compound; symmetry; system; measured; functional; remark; result
CsHoS2; P63/mmc; -; -; r²SCAN+rVV10; -; energy separation between the two highest valence bands 0.00 eV
1T-SnSe2; P-3m1; -; -; optB88-vdW; without LO-TO splitting; top zone-centre optical mode 226 cm-1
anti-Th3P4-type La4Sb3; -; -; -; PBEsol + spin-orbit coupling; -; "superconducting pairing gap 0.19 meV; relative spread of the superconducting gap 23 %; London penetration depth λ_L 120 nm; ξ 140 nm; phonon-enhanced Sommerfeld coefficient 30 mJ/(K² mol of formula units); density of states at the Fermi level for both spins 1.17 per eV per atom"
BTaO4; F-43m; -; BTaO4 (I41/amd): volume 8.82 Å³/atom (diffraction); DFT (LDA); -; V/N 17.9 Å^3/atom
Rb3Ac2UTe6; C2/m; -; -; r²SCAN+rVV10; -; "E_hull 4 meV/atom; cohesive energy (E_coh) 4.19 eV atom⁻¹; theoretical density 5.69 g cm⁻³; formation energy with SOC -1.566 eV atom⁻¹"
AcSnSbO6; P-31c; -; -; DFT (r2SCAN); -; energy separation between the two highest valence bands 0.00 eV
AgPF6; R-3m; -; -; r²SCAN+rVV10; -; "average Bader charge of Ag 0.89 e; average Bader charge of P 4.00 e; average Bader charge of F -0.81 e"
InAs/AlSb heterojunction, strained to GaSb (001); -; -; the interface of AlSb with InAs: conduction band offset 1.35 eV (AlSb's edge is the higher, InAs Gamma minimum to AlSb X minima), valence band offset 0.13 eV (AlSb's edge is the higher, (001) face); HSE06 + spin-orbit coupling; -; "conduction band offset ΔE_c (positive if lower in InAs) 1.389 eV; valence band offset ΔE_v (positive if lower in AlSb) -0.195 eV; calculated E_g(InAs) 0.263 eV; calculated E_g(AlSb) 1.456 eV"
Cs2CdS2; Ibam; -; -; DFT-PBEsol; -; V/N 33.8 Å^3/atom
MnGa2Te3S; P1; calculated at 600 K; -; r²SCAN+rVV10; -; "force from third-order IFCs as % of that from second-order IFCs at classical thermal displacements 28; % of heat-carrying phonon scattering from 4ph processes 17; 100 × κ_C/(κ_P + κ_C) 3"
Nb3Mn8Ir; P3m1; -; -; DFT (r2SCAN); -; magnetization M 0.00 μB/atom
BaLaAl2O6; Fm-3m; -; -; hybrid DFT (HSE06); -; lowest optical phonon frequency at Γ (imaginary shown as negative) 106.0 cm-1
MgHgSn2P4; I-4; -; -; rSCAN; doubtful: it includes the strain energy of another functional's geometry; formation energy -0.23 eV atom⁻¹
W2MoMn3B4; Amm2; -; -; DFT (r2SCAN); -; "V_zz(W) -6.58 ×10²¹ V/m²; quadrupole asymmetry parameter for tungsten 0.26; V_zz(Mo) 2.43 ×10²¹ V/m²; quadrupole asymmetry parameter for molybdenum 0.96; magnitude of e²qQ/h at the Mo site 1.29 MHz; highest ν_NQR(Mo) 0.344 MHz"
BeSnAsP; I212121; point defect As_{P}, in the growth limit that most favours this defect; -; r²SCAN with HSE06 band edges; -; formation energy with the Fermi level at midgap 0.01 eV
Y2Ti2O5Te2; I4/mmm; -; -; r²SCAN+rVV10; -; N(E_F) including spin-orbit coupling 0.17 per eV per atom
CaPdGa2Al; Imm2; -; -; DFT (r2SCAN); -; "R at λ = 450 nm 48 %; R at λ = 550 nm 66 %; R at λ = 633 nm 66 %; R at λ = 650 nm 65 %"
Ba2SnBi2; Cmc21; -; -; DFT (r2SCAN); -; "theoretical density 6.644 g cm⁻³; mean NN distance 3.211 angstrom; unit cell dimension a 4.737 angstrom; cell parameter along the b axis 22.71 angstrom; length of lattice vector c 7.541 angstrom; average nearest-neighbor distance at the 4-coordinate Sn site 3.166 angstrom"
LiIrAg2H6; P-3m1; -; -; r²SCAN shifted to the HSE06 gap; -; "calculated absorption onset relative to the band gap 1.49 eV; photon energy at which the direct absorption coefficient reaches 10 μm⁻¹ 4.52 eV; linear absorption coefficient (direct transitions, 589 nm) 0.00 per μm; ideal solar cell efficiency for a 0.5 μm thick absorber with direct absorption only 0.0 %"
La2Rh; Pnma; -; -; DFT (r2SCAN); -; "average Bader charge of La 1.03 e; average Bader charge of Rh -2.05 e"
EuPdTeO6; P312; -; -; DFT (r2SCAN); -; "saturation magnetization 0.67 T; DOS spin polarization at E_F 100 %"
VMn2NiP2; Pmc21; (010) facet, terminated by Mn over P; -; DFT (r2SCAN); -; γ_surf 1.37 J m-2
CoPt3Al4; R3; at 4.5 GPa; -; DFT (r2SCAN); -; ΔV/V_0 -2.170 %
In2Sn; P-3m1; (10-13) facet; -; r²SCAN+rVV10; -; work function φ 4.04 eV